Computed values

As measured, Ni3Sn (P63/mmc) has a heat capacity of 23.84 cal/(mol K) (300 K). As measured, Ni3Sn (β') has a standard entropy of 131.4 J/(mol K) (298 K). We ran PET-OMAD-S (machine-learned potential) on L12 Ni3Sn in Pm-3m and found that its wavenumber of the lowest-lying optical phonon at the Brillouin zone centre (negative if imaginary) is 146.7 1/cm, its orientation-averaged linear thermal expansion coefficient αL(300 K) is 11.36 ×10⁻⁶ K⁻¹, its Grüneisen γ(300 K) is 1.894, its Cp(300 K) is 95.44 J/(mol K) and its standard entropy at 298.15 K is 123.72 J/(mol K).
We ran PET-OMAD-S (machine-learned potential) on AlBNSb in R3m and found that its standard entropy at 298.15 K is 69.24 J/(mol K).
When PbNbS2 in P63/mmc, #194 is calculated with PBEsol, quasi-harmonic to first order, at constant pressure, with the electrons' part, if any, the Cp at 300 K (PBEsol) is 91.2 J/(mol K).
Experimentally, NiAl (CsCl type, Pm-3m) at ambient pressure has a standard entropy of 12.93 cal/(mol K) (298 K). Experimentally, NiAl (Pm-3m) at ambient pressure has a linear thermal expansion coefficient of 15 10⁻⁶/K and a heat capacity of 45.9 J/(mol K) (300 K). We ran PBEsol on B2 NiAl in Pm-3m (at 5 GPa) and found that its orientation-averaged linear thermal expansion coefficient αL(300 K) is 10.14 ×10⁻⁶ K⁻¹, its Grüneisen γ(300 K) is 1.842, its Cp(300 K) is 45.18 J/(mol K) and its standard entropy at 298.15 K is 49.08 J/(mol K).
We ran PET-OMAD-S (machine-learned potential) on MgZnTe2 in P3m1 and found that its standard entropy at 298.15 K is 161.96 J/(mol K).
Measurements on ZrC (Fm-3m) at ambient pressure find a heat capacity of 37.9 J/(mol K) (298 K) and a standard entropy of 33.32 J/(mol K) (298 K). Measurements on ZrC (face-centred cubic, Fm-3m) at ambient pressure find a linear thermal expansion coefficient of 6.7 10⁻⁶/K (293 to 873 K). When rocksalt ZrC in Fm-3m, #225 (at 12 GPa) is calculated with PBEsol, the orientation-averaged linear thermal expansion coefficient αL(300 K) is 4.166 ×10⁻⁶ K⁻¹, the Grüneisen γ(300 K) is 1.427, the Cp(300 K) is 36.56 J/(mol K) and the standard entropy at 298.15 K is 30.50 J/(mol K).
When Na2CdSnSe4 in P2/m, #10 is calculated with PET-OMAD, quasi-harmonic to first order, at constant pressure (on a structure that the potential relaxed and DFT didn't), the constant-pressure heat capacity at 300 K from a machine-learning potential is 199.2 J/(mol K).
When ZrMoP in P-62m, #189 is calculated with PBEsol, quasi-harmonic to first order, at constant pressure, with the electrons' part, if any, the Cp at 300 K (PBEsol) is 67.8 J/(mol K).
When AlPaO4 in I41/amd, #141 is calculated with r2SCAN, quasi-harmonic to first order, at constant pressure, the constant-pressure heat capacity Cp at 300 K computed with the r2SCAN functional is 111.0 J/(mol K).
When L10 PtZn is calculated with PET-OMAD-S (machine-learned potential), the wavenumber of the lowest-lying optical phonon at the Brillouin zone centre (negative if imaginary) is 157.2 1/cm, the orientation-averaged linear thermal expansion coefficient αL(300 K) is 12.24 ×10⁻⁶ K⁻¹, the Grüneisen γ(300 K) is 2.399, the Cp(300 K) is 49.18 J/(mol K) and the standard entropy at 298.15 K is 75.62 J/(mol K).
We ran PBEsol on D022 TaNi3 in I4/mmm and found that its wavenumber of the lowest-lying optical phonon at the Brillouin zone centre (negative if imaginary) is 164.0 1/cm, its orientation-averaged linear thermal expansion coefficient αL(300 K) is 8.542 ×10⁻⁶ K⁻¹, its α⊥c(300 K) is 8.030 ×10⁻⁶ K⁻¹, its linear thermal expansion coefficient parallel to the c axis at 300 K is 9.565 ×10⁻⁶ K⁻¹, its Grüneisen γ(300 K) is 1.916 and its Cp(300 K) is 95.36 J/(mol K).
When LaPtGe in P-6m2, #187 is calculated with r2SCAN, harmonic, the r2SCAN ratio of the top to the bottom of the first phonon gap (1 if gapless) is 1.56, the ZPVE (r²SCAN) is 19.9 meV/atom, the r²SCAN-calculated S_vib at 298 K is 134.4 J/(mol K) and the harmonic vibrational heat capacity at 298 K calculated with r2SCAN is 72.9 J/(mol K).
We ran a learned potential, harmonic, at constant volume, on a structure that the potential relaxed and DFT didn't on NiGa in P6/mmm and found that its harmonic heat capacity at 298 K by a learned potential is 46.4 J/(mol K).
When Li9Cr2F15 in P-1, #2 is calculated with harmonic phonons (r2SCAN+U, with PBEsol+U's Born charges), the high-to-low edge ratio of the lowest vibrational band gap in r2SCAN with a Hubbard U correction (1 if no gap exists) is 1, the zero-point energy (r2SCAN+U) is 61.3 meV/atom, the vibrational contribution to the entropy at T = 298 K from r2SCAN with a Hubbard U correction is 491 J/(mol K) and the phonon heat capacity at 298 K in the harmonic approximation (r2SCAN+U) is 517 J/(mol K).
We ran a learned potential, harmonic, at constant volume, on a structure that the potential relaxed and DFT didn't on Li2V8Au3H7 in I-4m2, #119 (element: H) and found that its harmonic heat capacity at 298 K by a learned potential is 308 J/(mol K).
Measurements on Be (P63/mmc) find a standard entropy of 2.28 cal/(mol K). We ran PBEsol on Be in P63/mmc, #194 and found that its standard entropy at 298.15 K is 8.794 J/(mol K).
We ran PBEsol on fluorite-type PtSn2 and found that its wavenumber of the lowest-lying optical phonon at the Brillouin zone centre (negative if imaginary) is 130.4 1/cm, its orientation-averaged linear thermal expansion coefficient αL(300 K) is 11.69 ×10⁻⁶ K⁻¹, its Grüneisen γ(300 K) is 2.050, its Cp(300 K) is 75.21 J/(mol K) and its standard entropy at 298.15 K is 128.85 J/(mol K).
We ran PBEsol, harmonic on CdZnTe2 in R3m, #160 and found that its PBEsol first phonon gap edge ratio (upper/lower, 1 if gapless) is 1, its PBEsol zero-point energy is 20.8 meV/atom and its vibrational entropy at 298 K (PBEsol) is 180.0 J/(mol K).
We ran PBEsol, harmonic, at constant volume on LiPb2InS4 in C2/m, #12 and found that its vibrational heat capacity at 298 K from PBEsol harmonic phonon calculations is 189.6 J/(mol K).
When B2 CaCd in Pm-3m is calculated with PBEsol, the orientation-averaged linear thermal expansion coefficient αL(300 K) is 20.73 ×10⁻⁶ K⁻¹, the Grüneisen γ(300 K) is 1.466, the Cp(300 K) is 50.78 J/(mol K) and the standard entropy at 298.15 K is 89.80 J/(mol K).
When Th3P4-type Th3Sb4 is calculated with PBEsol, quasi-harmonic to first order, at constant pressure, with the electrons' part, if any, the Cp at 300 K (PBEsol) is 173.6 J/(mol K).
We ran PBEsol, quasi-harmonic to first order, at constant pressure, with the electrons' part, if any on Cu6P2S in Immm and found that its Cp at 300 K (PBEsol) is 221.4 J/(mol K).
We ran PET-OMAD-S (machine-learned potential) on TaW2Nb in Pmmm and found that its wavenumber of the lowest-lying optical phonon at the Brillouin zone centre (negative if imaginary) is 128.8 1/cm, its orientation-averaged linear thermal expansion coefficient αL(300 K) is 6.139 ×10⁻⁶ K⁻¹, its Grüneisen γ(300 K) is 1.726, its Cp(300 K) is 96.16 J/(mol K) and its standard entropy at 298.15 K is 139.44 J/(mol K).
As measured, LiCl (Fm-3m) has a linear thermal expansion coefficient of 43.7 10⁻⁶/K (NaCl structure, 300 K, dilatometer), a Grüneisen parameter of 1.52 (298 K, thermal expansion), a heat capacity of 12 cal/(mol K) (298 K) and a standard entropy of 59 J/(mol K) (298 K). We ran PBEsol on B1 LiCl and found that its orientation-averaged linear thermal expansion coefficient αL(300 K) is 41.73 ×10⁻⁶ K⁻¹, its Grüneisen γ(300 K) is 1.876, its Cp(300 K) is 49.14 J/(mol K) and its standard entropy at 298.15 K is 57.76 J/(mol K).
We ran a learned potential, harmonic, at constant volume, on a structure that the potential relaxed and DFT didn't on Re3SnAs4P2 in I4/mmm, #139 (element: Sn) and found that its harmonic heat capacity at 298 K by a learned potential is 227 J/(mol K).
When Cu2ZnAl in Pnma, #62 is calculated with a learned potential, quasi-harmonic to first order, at constant pressure, on a structure that the potential relaxed and DFT didn't, the constant-pressure heat capacity at 300 K from a machine-learning potential is 96.4 J/(mol K).
We ran PET-OMAD, anharmonic (SCPH), at 300 K, on a structure that the potential relaxed and DFT didn't on Li2BaSiSe4 in Ama2, #40 (temperature: 300) and found that its V(300 K) from SCPH with an ML potential is 25.68 A^3/atom and its SCPH vibrational entropy S_vib at 300 K (MLIP) is 270.4 J/(mol K).
We ran a learned potential, harmonic, at constant volume, on a structure that the potential relaxed and DFT didn't on BaNi4Sb4 in Cmcm, #63 (element: Ba) and found that its harmonic heat capacity at 298 K by a learned potential is 216.0 J/(mol K).
When Ti5GaSb2 in I4/mcm, #140 is calculated with PBEsol+DMFT at 600 K with a fixed double counting, the minimum of the magnetic-ion character at the VBM and at the CBM (DMFT, 0 if gapless or if the gap is set by a wide band) is 0.0 % and the electronic heat capacity coefficient by DMFT is 16.0 mJ/(mol K²).
When CsCdAs in P63/mmc (element: Cs) is calculated with PBEsol, harmonic, at constant volume, the vibrational heat capacity at 298 K from PBEsol harmonic phonon calculations is 73.2 J/(mol K).
When Cr3Ga in Pm-3n, #223 is calculated with PBEsol, the wavenumber of the lowest-lying optical phonon at the Brillouin zone centre (negative if imaginary) is 146.2 1/cm, the orientation-averaged linear thermal expansion coefficient αL(300 K) is 7.535 ×10⁻⁶ K⁻¹, the Grüneisen γ(300 K) is 1.694, the Cp(300 K) is 91.24 J/(mol K) and the standard entropy at 298.15 K is 94.16 J/(mol K).
When Sc (P63/mmc) is measured, the linear thermal expansion coefficient is 10.2 10⁻⁶/K (polycrystal, 295 K, CRC Handbook value), the Grüneisen parameter is 1.16 (hcp (α), 298 K), the heat capacity is 25.6 J/(mol K) (hcp) and the standard entropy is 8.28 cal/(mol K) (α, 298 K). We ran PET-OMAD-S (machine-learned potential) on hcp Sc in P63/mmc and found that its wavenumber of the lowest-lying optical phonon at the Brillouin zone centre (negative if imaginary) is 135.3 1/cm, its orientation-averaged linear thermal expansion coefficient αL(300 K) is 8.463 ×10⁻⁶ K⁻¹, its Grüneisen γ(300 K) is 0.733, its Cp(300 K) is 23.98 J/(mol K) and its standard entropy at 298.15 K is 34.72 J/(mol K).